Computed values

Within OFR2, Y3Ga [Pm-3m] is found to have a volume per atom of 25.7 Å3/atom. intermetallic Mo₂RhCu [Pmmm, No. 47] was studied in PET-OMAD-S (machine-learned potential), where its volume per atom equals 13.8 Å3/atom. Within r2SCAN+rVV10, NiSi₂Sb [P2₁/m, No. 11] is found to have a volume per atom of 17.7 Å3/atom. Ca₃PbSe₄ (calcium lead selenide) [Pm3̄m, No. 221] was studied in r2SCAN+rVV10, where its volume per atom equals 26.7 Å3/atom. Within r2SCAN, ScTiPd6 [P4/mmm] is found to have a volume per atom of 15.2 Å3/atom. Within PBEsol, Tl₂SnS₃ (thallium tin sulfide) [C2/m, No. 12] is found to have a volume per atom of 26.7 Å3/atom. As measured, Tl2SnS3 (C2/m) has a volume of 27.15 Å³/atom (diffraction). Within HSEsol, Co4Ni [Immm] is found to have a volume per atom of 11.1 Å3/atom. SnSe (tin selenide) [Pm3̄m, No. 221] was studied in PBEsol, where its volume per atom equals 23.4 Å3/atom. As measured, SnSe (Fm-3m) has a volume of 27.27 Å³/atom (diffraction). Within PBEsol, Al₇P₂AsSb₄ [R3m, No. 160] is found to have a volume per atom of 25.6 Å3/atom. Within SevenNet-0 (machine-learned potential), VCu₂Ge (vanadium copper germanide) [I4/mmm, No. 139] (-1% uniaxial strain along [110]) is found to have a volume per atom of 13.1 Å3/atom. Within r2SCAN, EuCu9Sn4 [I4/mcm] is found to have a volume per atom of 16.3 Å3/atom. Within r2SCAN+rVV10, Cu₂HgSnTe₄ (copper mercury tin telluride) [Pnma, No. 62] (no spin) is found to have a volume per atom of 29.8 Å3/atom. intermetallic PdNi₂AuIn₂ [Cmmm, No. 65] was studied in r2SCAN, where its volume per atom equals 17.7 Å3/atom. Ba₃Lu₄O₉ (barium lutetium oxide) [R32, No. 155] (-2% biaxial strain in the (0001) plane) was studied in SevenNet-0 (machine-learned potential), where its volume per atom equals 15.9 Å3/atom. When unstrained Ba3Lu4O9 (R3) is measured, the volume is 16.24 Å³/atom (diffraction). Li₄BaP₂ (lithium barium phosphide) [R3̄m, No. 166] was studied in r2SCAN, where its volume per atom equals 19.1 Å3/atom. intermetallic BaMg₅Zn₂ [Immm, No. 71] was studied in r2SCAN, where its volume per atom equals 25.0 Å3/atom. Within HISS, chalcopyrite AgInS₂ (+2% uniaxial strain along [100]) is found to have a volume per atom of 24.6 Å3/atom. When unstrained AgInS2 (I-42d) is measured, the volume is 24.16 Å³/atom (diffraction). Within r2SCANh, Ba7Cu16ScO16 [I-42m] is found to have a volume per atom of 15.8 Å3/atom. intermetallic Ba₂MgIn₃ [Cm, No. 8] (at 2 GPa) was studied in PBEsol, where its volume per atom equals 29.9 Å3/atom. Nb2PtN [Cmcm] was studied in r2SCAN, where its volume per atom equals 13.6 Å3/atom. Within r2SCAN+U, Na2BaNpF8 [I-4m2] is found to have a volume per atom of 15.5 Å3/atom. Within r2SCAN+D3(BJ), C₇H₉NO₂Se [P1, No. 1] (+2.4% uniaxial strain along [001]) (remark: doubtful: the cell isn't fully relaxed) is found to have a volume per atom of 9.8 Å3/atom. rock-salt TaC [Fm3̄m, No. 225] (-0.8% uniaxial strain along [110]) was studied in BLYP, where its volume per atom equals 11.6 Å3/atom. Measurements on unstrained TaC (Fm-3m) find a volume of 11.04 Å³/atom (diffraction). LaPd₂Si (lanthanum palladium silicide) [R3̄m, No. 166] was studied in PBEsol, where its volume per atom equals 19.6 Å3/atom. Within EAM (force field), intermetallic PtCuAl₂ [I4̄m2, No. 119] is found to have a volume per atom of 14.3 Å3/atom. intermetallic Fe₃Ni₂Pd₂ [Cmmm, No. 65] was studied in r2SCAN, where its volume per atom equals 12.8 Å3/atom. CuHfN₂ (copper hafnium nitride) [I4₁/amd, No. 141] was studied in PBEsol, where its volume per atom equals 11.3 Å3/atom. Sr₂DyBiO₆ (strontium dysprosium bismuth oxide) [R3̄, No. 148] was studied in r2SCAN, where its volume per atom equals 14.9 Å3/atom. intermetallic Rh₂Ir [Immm, No. 71] was studied in r2SCAN, where its volume per atom equals 13.9 Å3/atom. ordered Ba₀.₂Ca₀.₈O [C2/m, No. 12] was studied in rigid-ion Morse (force field), where its volume per atom equals 14.9 Å3/atom. Within PET-OMat-S (machine-learned potential), intermetallic TiTaCo₄Pt₂ [Pmm2, No. 25] is found to have a volume per atom of 13.2 Å3/atom. Within r2SCAN+rVV10, Pb₅Bi₂Se₈ (lead bismuth selenide) [P3̄m1, No. 164] is found to have a volume per atom of 28.9 Å3/atom.